Simulation summary

Task: estimate the r²SCAN-L result for wolframite-type ScNbO4 in P2/c (+2% biaxial strain in the (001) plane).
Answer: volume per atom 12.0 Å³ per atom

Task: estimate the r2SCAN result for monoclinic Cu2CdGeTe2S2 in C2.
Answer: volume per atom 23.9 Å³ per atom

Q: What does r²SCAN+rVV10 give for orthorhombic K2LiVAs2 in Ibam?
A: The volume per atom is 24.5 Å³ per atom.

Task: estimate the HSE06 result for triclinic MgBe3O4 in P1.
Answer: volume per atom 7.7 Å³ per atom

Task: estimate the r2SCAN result for tetragonal Y2TiMoO8 in I-4.
Answer: volume per atom 12.1 Å³ per atom

Q: What does r2SCAN give for orthorhombic LuSc2V3Ge3 in Immm?
A: The volume per atom is 18.2 Å³ per atom.

Task: estimate the MACE-MPA-0 (machine-learned potential) result for rhombohedral Ag2Ni3As in R-3m.
Answer: volume per atom 13.9 Å³ per atom

Task: estimate the rSCAN result for tetragonal ordered AlAs0.5Sb0.5 in P-4m2 ((001) in-plane biaxial strain of +1.2%).
Answer: volume per atom 26.4 Å³ per atom

Task: estimate the PBEsol result for La2Sc2Si2O in I4/mmm.
Answer: volume per atom 20.8 Å³ per atom

Task: estimate the r2SCAN result for tetragonal Pr2CdO2 in I4/mmm.
Answer: volume per atom 22.0 Å³ per atom

Task: estimate the SevenNet-l3i5 (machine-learned potential) result for trigonal PdZnSb2 in P-3m1.
Answer: volume per atom 22.1 Å³ per atom

Task: estimate the r2SCAN result for PdGeS in Pca21.
Answer: volume per atom 17.3 Å³ per atom

Q: What does r2SCAN give for hcp iron in P63/mmc?
A: The volume per atom is 9.9 Å³ per atom.
In experiments on Fe (Im-3m), the volume is 11.70 Å³/atom (8 K, diffraction).

Task: estimate the HSE06 result for tetragonal LaLuZrGa2 in I-4m2 (external pressure of 2 GPa).
Answer: volume per atom 24.5 Å³ per atom

Task: estimate the r2SCAN result for tetragonal ZrNb2C3 in P4/nmm.
Answer: volume per atom 11.8 Å³ per atom

Task: estimate the r²SCAN+rVV10 result for rhombohedral ordered LaTe0.75S0.25 in R-3m.
Answer: volume per atom 31.5 Å³ per atom

Q: What does LAK give for tetragonal Mg2ScSn in P4/mmm (external pressure of 6 GPa)?
A: The volume per atom is 20.3 Å³ per atom.

Q: What does r²SCAN+SOC give for orthorhombic VPt2 in Cmcm?
A: The volume per atom is 14.4 Å³ per atom.
When VPt2 (Immm) is measured, the volume is 14.39 Å³/atom (diffraction).

Q: What does r²SCAN+D3(BJ) give for monoclinic In5Si in P2/m?
A: The volume per atom is 24.2 Å³ per atom.

Q: What does r²SCAN+U give for triclinic MgCr2Sb2(PO4)4 in P-1?
A: The volume per atom is 13.7 Å³ per atom.

Q: What does r2SCAN give for rhombohedral Eu2(SO4)3 in R-3c?
A: The volume per atom is 18.1 Å³ per atom.

Task: estimate the PET-OMAD-S (machine-learned potential) result for orthorhombic BaSrBeAs2 in Cmc21.
Answer: volume per atom 28.1 Å³ per atom

Q: What does r2SCAN give for monoclinic Gd2O3 in C2/m?
A: The volume per atom is 14.5 Å³ per atom.
Measurements on Gd2O3 (Ia-3) find a volume of 15.80 Å³/atom (293 K, diffraction).

Task: estimate the PET-OMAD-S (machine-learned potential) result for ferroelectric lithium niobate in R3c.
Answer: volume per atom 10.5 Å³ per atom
Measurements on it find a volume of 10.62 Å³/atom (293 K, diffraction).

Task: estimate the r2SCAN result for CuSe3Br in Pmna.
Answer: volume per atom 26.4 Å³ per atom
Experimentally, it has a volume of 24.80 Å³/atom (diffraction).

Q: What does PBEsol give for Cs2O8IBr in I-4m2 (+1.5% biaxial strain in the (001) plane)?
A: The volume per atom is 21.5 Å³ per atom.

Q: What does MS-PBEl give for Hf2C3 in Cmcm?
A: The volume per atom is 11.4 Å³ per atom.

Task: estimate the HSE06 result for monoclinic ordered Cd0.5Hg0.5S in P21.
Answer: volume per atom 25.7 Å³ per atom

Task: estimate the r2SCAN result for Nb4AuGeC2 in P-6m2.
Answer: volume per atom 14.7 Å³ per atom

Task: estimate the r2SCAN result for Ti3Mo4 in I4/mmm (+0.8% biaxial strain in the (001) plane).
Answer: volume per atom 16.1 Å³ per atom

Task: estimate the PBEsol result for tetragonal Sc7BiO4Te8 in I4mm.
Answer: volume per atom 22.8 Å³ per atom

Q: What does r²SCAN+D3(BJ) give for cubic methane (CH4) in I-43m (external pressure of 1 GPa) (remark: doubtful: two programs disagree under rVV10)?
A: The volume per atom is 7.9 Å³ per atom.